r2SCAN+rVV10 run on hexagonal I1 La2 Pt2 [P63/mmc] (remark: the magnetic order is undecided) finished: maximum magnetic moment on an individual atom = 0.07 Bohr magnetons, saturation magnetic polarisation Js = 0.05 T, absolute spin polarisation at the Fermi level = 26 %, energy advantage of parallel spin alignment over the best alternative arrangement = 2 meV per magnetic atom
r2SCAN meta-GGA run on MnRh3Ti2Te3 [Imm2] finished: maximum magnetic moment on an individual atom = 4.31 Bohr magnetons, saturation magnetic polarisation Js = 0.40 T, absolute spin polarisation at the Fermi level = 87 %, energy advantage of parallel spin alignment over the best alternative arrangement = 13 meV per magnetic atom
r2SCAN meta-GGA run on monoclinic Cr1 Li2 Mo1 S4 [P2/m] finished: maximum magnetic moment on an individual atom = 2.89 Bohr magnetons, saturation magnetic polarisation Js = 0.52 T
DFT (PBE) run on monoclinic Cl6 Cs3 Gd1 [P21/c] finished: maximum magnetic moment on an individual atom = 6.89 Bohr magnetons, saturation magnetic polarisation Js = 0.20 T, energy advantage of parallel spin alignment over the best alternative arrangement = 0.0 meV per magnetic atom
r2SCAN+rVV10 run on orthorhombic Fe2 Mg1 O4 [Cmcm] finished: maximum magnetic moment on an individual atom = 3.76 Bohr magnetons, saturation magnetic polarisation Js = 0.00 T, energy advantage of parallel spin alignment over the best alternative arrangement = -163 meV per magnetic atom [lab value: Fe2 Mg1 O4 (spinel, Fd-3m): ordered moment = 2.48 μB (for Fe, Fe3+ on octahedral B site, 14 mol% Mg on A sites, neutron diffraction), saturation magnetisation = 0.14 T]
r2SCAN+rVV10 run on TlCrSn2Se6 [C2/m] (remark: the magnetic order is undecided) finished: maximum magnetic moment on an individual atom = 2.92 Bohr magnetons, saturation magnetic polarisation Js = 0.00 T, absolute spin polarisation at the Fermi level = 0.0 %, energy advantage of parallel spin alignment over the best alternative arrangement = -1 meV per magnetic atom
r2SCAN+U+rVV10 run on perovskite NaMnF3 finished: maximum magnetic moment on an individual atom = 4.23 Bohr magnetons, saturation magnetic polarisation Js = 0.00 T, energy advantage of parallel spin alignment over the best alternative arrangement = -24 meV per magnetic atom
r2SCAN meta-GGA run on cubic Ag1 Gd1 H6 Ir1 [F-43m] (remark: the magnetic order is undecided) finished: maximum magnetic moment on an individual atom = 6.88 Bohr magnetons, saturation magnetic polarisation Js = 0.00 T, absolute spin polarisation at the Fermi level = 0.0 %, energy advantage of parallel spin alignment over the best alternative arrangement = -2 meV per magnetic atom
r2SCAN meta-GGA run on tetragonal Ge1 V1 Zr1 [I4/mmm] finished: maximum magnetic moment on an individual atom = 1.26 Bohr magnetons, saturation magnetic polarisation Js = 0.00 T, absolute spin polarisation at the Fermi level = 0.0 %, energy advantage of parallel spin alignment over the best alternative arrangement = -49 meV per magnetic atom
r2SCAN+U run on tetragonal F5 Fe1 Mn1 [P4/n] finished: maximum magnetic moment on an individual atom = 4.08 Bohr magnetons, saturation magnetic polarisation Js = 0.00 T, energy advantage of parallel spin alignment over the best alternative arrangement = -101.8 meV per magnetic atom
r2SCAN meta-GGA run on tetragonal Ca1 La1 Mn2 Si2 [P4mm] finished: maximum magnetic moment on an individual atom = 3.67 Bohr magnetons, saturation magnetic polarisation Js = 0.00 T, absolute spin polarisation at the Fermi level = 0.0 %, energy advantage of parallel spin alignment over the best alternative arrangement = -188 meV per magnetic atom
r2SCAN meta-GGA run on tetragonal Be1 Co2 Ge2 [I4/mmm] finished: maximum magnetic moment on an individual atom = 1.07 Bohr magnetons, saturation magnetic polarisation Js = 0.00 T, absolute spin polarisation at the Fermi level = 0.0 %, energy advantage of parallel spin alignment over the best alternative arrangement = -8 meV per magnetic atom
r2SCAN+U+rVV10 run on TlCrO2 [R-3m] finished: maximum magnetic moment on an individual atom = 2.47 Bohr magnetons, saturation magnetic polarisation Js = 0.66 T, absolute spin polarisation at the Fermi level = 71 %, energy advantage of parallel spin alignment over the best alternative arrangement = 5.1 meV per magnetic atom
r2SCAN meta-GGA run on V2WO6 [P42/mnm] finished: maximum magnetic moment on an individual atom = 1.42 Bohr magnetons, saturation magnetic polarisation Js = 0.00 T, energy advantage of parallel spin alignment over the best alternative arrangement = -25 meV per magnetic atom [lab value: ordered moment = 0.9 μB (for V, neutron powder diffraction)]
r2SCAN meta-GGA run on tetragonal B2 C2 Gd1 [P4/mbm] finished: maximum magnetic moment on an individual atom = 6.97 Bohr magnetons, saturation magnetic polarisation Js = 0.00 T, absolute spin polarisation at the Fermi level = 0.0 %, energy advantage of parallel spin alignment over the best alternative arrangement = -6 meV per magnetic atom
r2SCAN meta-GGA run on LiZrTe2 [P63/mmc] finished: maximum magnetic moment on an individual atom = 0.51 Bohr magnetons, saturation magnetic polarisation Js = 0.11 T, absolute spin polarisation at the Fermi level = 38 %, energy advantage of parallel spin alignment over the best alternative arrangement = 0.0 meV per magnetic atom
r2SCAN meta-GGA run on Ti2CoAu2 [I4/mmm] finished: maximum magnetic moment on an individual atom = 1.76 Bohr magnetons, saturation magnetic polarisation Js = 0.00 T, absolute spin polarisation at the Fermi level = 0.0 %, energy advantage of parallel spin alignment over the best alternative arrangement = -7 meV per magnetic atom
r2SCAN+U run on tetragonal Cr1 O4 Re1 [I41md] finished: maximum magnetic moment on an individual atom = 2.33 Bohr magnetons, saturation magnetic polarisation Js = 0.19 T, absolute spin polarisation at the Fermi level = 100 %, energy advantage of parallel spin alignment over the best alternative arrangement = -17 meV per magnetic atom [lab value: Cr1 O4 Re1 (C2/m): ordered moment = 1.91 μB (for Cr, 2 K, neutron powder diffraction)]
r2SCAN+U run on monoclinic Fe1 Mn2 O6 Sb1 [P21/c] finished: maximum magnetic moment on an individual atom = 4.20 Bohr magnetons
r2SCAN meta-GGA run on trigonal Ca1 Ge1 Ir1 O6 [P312] (remark: the magnetic order is undecided) finished: maximum magnetic moment on an individual atom = 1.07 Bohr magnetons, saturation magnetic polarisation Js = 0.00 T
DFT (PBE) run on tetragonal Cr1 O4 V1 [I41md] finished: maximum magnetic moment on an individual atom = 2.04 Bohr magnetons, saturation magnetic polarisation Js = 0.59 T, absolute spin polarisation at the Fermi level = 99 %, energy advantage of parallel spin alignment over the best alternative arrangement = 18 meV per magnetic atom [lab value: Cr1 O4 V1 (Cmcm): ordered moment = 2.1 μB (powder, for Cr, 4.2 K, low-resolution neutron diffraction)]
r2SCAN meta-GGA run on hexagonal B2 Gd1 [P6/mmm] finished: maximum magnetic moment on an individual atom = 7.09 Bohr magnetons, saturation magnetic polarisation Js = 2.31 T, absolute spin polarisation at the Fermi level = 37 %, energy advantage of parallel spin alignment over the best alternative arrangement = 17 meV per magnetic atom
r2SCAN meta-GGA run on Cs2LiFe2S4 [C2] finished: maximum magnetic moment on an individual atom = 3.38 Bohr magnetons, saturation magnetic polarisation Js = 0.00 T, energy advantage of parallel spin alignment over the best alternative arrangement = -216 meV per magnetic atom
r2SCAN+rVV10 run on graţianite (Bi2MnS4) finished: maximum magnetic moment on an individual atom = 4.33 Bohr magnetons, saturation magnetic polarisation Js = 0.00 T, energy advantage of parallel spin alignment over the best alternative arrangement = -16 meV per magnetic atom